PtPd6IrCo2 (space group P4/mmm, no. 123) / r2SCAN / ΔHf -0.01 eV atom⁻¹
OsPr3O7 (space group Cmcm, no. 63) / r2SCAN / bulk modulus B0 136 GPa
W2Ti (space group I4/mmm, no. 139), (110) surface plane, 11.1 Å thin film / PBEsol / WF 4.80 eV
Cu5BaSi2 (space group Immm, no. 71) / r2SCAN / unscreened free-carrier plasma energy ħω_p 4.67 eV / minimum unscreened plasma energy over polarizations 2.84 eV / energy of the lowest-lying plasmon 12.25 eV / solar absorptance αs (opaque) 45 % / luminous transmittance of a 10 nm thick film 36 % / spectral width of the hyperbolic regime 0.50 eV
InY3O (space group C2/c, no. 15) / r2SCAN / rigidity modulus 32.0 GPa / elastic modulus (E) 82.5 GPa / Poisson's ratio ν 0.29 / ρ 5.49 g/cc / bulk modulus 64.9 GPa / universal anisotropy 2.5
In5BP6 (space group C2/m, no. 12), pressurized to 20 GPa / r2SCAN / theoretical band gap 0.00 eV
ZnGeAsP (space group Cc, no. 9) / GW (G₀W₀@r2SCAN) / theoretical band gap 1.67 eV
In2La6CO (space group Fm-3m, no. 225) / r2SCAN / unit-cell parameter a 10.34 angstrom
Fe2NdBaO5 (space group P4/mmm, no. 123) / r2SCAN+U (remark: 4f levels left out) / energy above hull (E_hull) 18 meV atom⁻¹ / ρ 6.56 g/cc / total magnetic moment without the 4f contribution 0.00 μB per formula unit
AuPS2 (space group Pm, no. 6) / r2SCAN+rVV10 and r2SCAN / single-crystal elastic constant C46 -1.8 GPa
diamond cubic Si (space group Fd-3m), Ge on Si's site next to interstitial Ni / HSE06 (remark: Ge_Si–Ni_i(0) is lower with its parts further apart) / association energy (> 0 is attractive) for EF at midgap -0.10 eV / association energy (> 0 is attractive) for EF at the CBM -0.10 eV / association energy (> 0 is attractive) for neutral defects -0.10 eV
ErMoO4Cl (space group C2/m), Mg on Er's site, in the growth that favours it most / r2SCAN with HSE06 band edges / formation energy in the +1 charge state with the Fermi level at the valence band maximum 1.85 eV / formation energy in the 0 charge state with the Fermi level at the valence band maximum 2.15 eV / formation energy in the -1 charge state with the Fermi level at the valence band maximum 3.23 eV
Sc3Te (space group P4/mmm, no. 123) / r2SCAN / spontaneous magnetization 0.004 T / spin polarization at EF -19 %
Sn2Ni9Mn (space group P4/mmm, no. 123) / r2SCAN / volume 12.1 A^3/atom
V4YGd3O16 (space group C222, no. 21) / r2SCAN / volume 13.6 A^3/atom
MoWTeSeS2 (space group P3m1, no. 156) / r2SCAN+rVV10 / ε2^inter(3 eV) 14 / ε2^inter(5 eV) 13
Ag2PtBa2 (space group C2/m, no. 12) / r2SCAN / unscreened free-carrier plasma energy ħω_p 2.80 eV / minimum unscreened plasma energy over polarizations 2.45 eV / solar absorptance αs (opaque) 53 % / luminous transmittance of a 10 nm thick film 41 % / spectral width of the hyperbolic regime 0.00 eV / absorptive part ε2 of the interband dielectric function averaged from 800 to 2500 nm 20
Sb2Se (space group Cmm2, no. 35) / HSE06 / theoretical band gap 0.00 eV
MoNbN (space group P4/nmm, no. 129), (001) in-plane biaxial strain of +2%, no out-of-plane cell relaxation / LDA / near-Fermi-level density of states (DOS, window half-width ≈ 0.2 eV) 0.339 states/eV per atom / strain-induced change in total energy 22.99 meV atom⁻¹ / average in-plane stress (tensile positive) 14.52 GPa
Zn3MgS4 (space group Pm, no. 6) / r2SCAN (remark: without LO-TO splitting) / top zone-centre optical mode 370 cm⁻¹
Bi2O2Se (space group I4/mmm), Se vacancy / a hydrogen-like model (on r2SCAN's band mass) (remark: a hydrogen-like estimate) / donor ionisation energy (EC − ED) 0.00 eV / deepest defect transition level, from the nearer of the VBM and CBM 0.00 eV
SiC (space group Imm2), at 10 GPa / vdW-DF2 / volume 11.1 A^3/atom; vs measured: SiC (R3m) at ambient pressure: volume 10.36 Å³/atom (diffraction)
AgLaBaO3 (space group P21/m, no. 11) / r2SCAN / vibrational Helmholtz energy A_vib at 50 K 40 meV atom⁻¹ / vibrational Helmholtz energy A_vib at 100 K 35 meV atom⁻¹ / vibrational Helmholtz energy A_vib at 200 K 16 meV atom⁻¹ / vibrational Helmholtz energy A_vib at 298 K -13 meV atom⁻¹ / vibrational Helmholtz energy A_vib at 600 K -141 meV atom⁻¹ / vibrational Helmholtz energy A_vib at 1000 K -371 meV atom⁻¹
wurtzite aluminum phosphide (space group P63mc, no. 186) / PBEsol / static εr 10.6; vs measured: AlP (F-43m): static permittivity 9.8 (300 K)
Nb2TmRb3O8 (space group P-3m1, no. 164) / HSE06 (remark: 4f levels left out) / theoretical smallest direct gap 6.09 eV
Cu3RbS2 (space group C2/m, no. 12) / r2SCAN / mean on-site force constant Φii of Rb 35 N/m / mean on-site force constant Φii of Cu 61 N/m / mean on-site force constant Φii of S 114 N/m
Pd3Zn4 (space group I4/mmm) / r2SCAN / ρ 9.90 g/cc / atomisation energy per atom 3.11 eV atom⁻¹ / D(EF) 0.284 per eV per atom
Cd2LaCa (space group Fm-3m, no. 225) / r2SCAN+rVV10 / near-Fermi-level density of states (DOS, window half-width ≈ 0.2 eV) 0.637 states/eV per atom / mean carrier speed at the Fermi energy 5.188 10⁵ m/s
Ho6Ni2Sn (space group Immm) / r2SCAN / σ_abs/V for a small spherical nanoparticle in water at λ = 400–700 nm 18 μm²/μm³ / σ_abs/V for a small spherical nanoparticle in water at λ = 700–1350 nm 5.7 μm²/μm³
CsBaHgBi (space group F-43m) / TM / volume 39.8 A^3/atom
GaTlBr4 (space group P21/c, no. 14) / r2SCAN+rVV10 / energy above hull (E_hull) 0.0 meV atom⁻¹ / atomisation energy per atom 2.88 eV atom⁻¹ / ρ 5.04 g/cc / ΔHf (incl. SOC) -0.963 eV atom⁻¹
BiMn2O6As (space group Pnma, no. 62) / r2SCAN+U / single-crystal elastic constant C44 36.4 GPa / single-crystal elastic constant C55 28.7 GPa / single-crystal elastic constant C66 21.0 GPa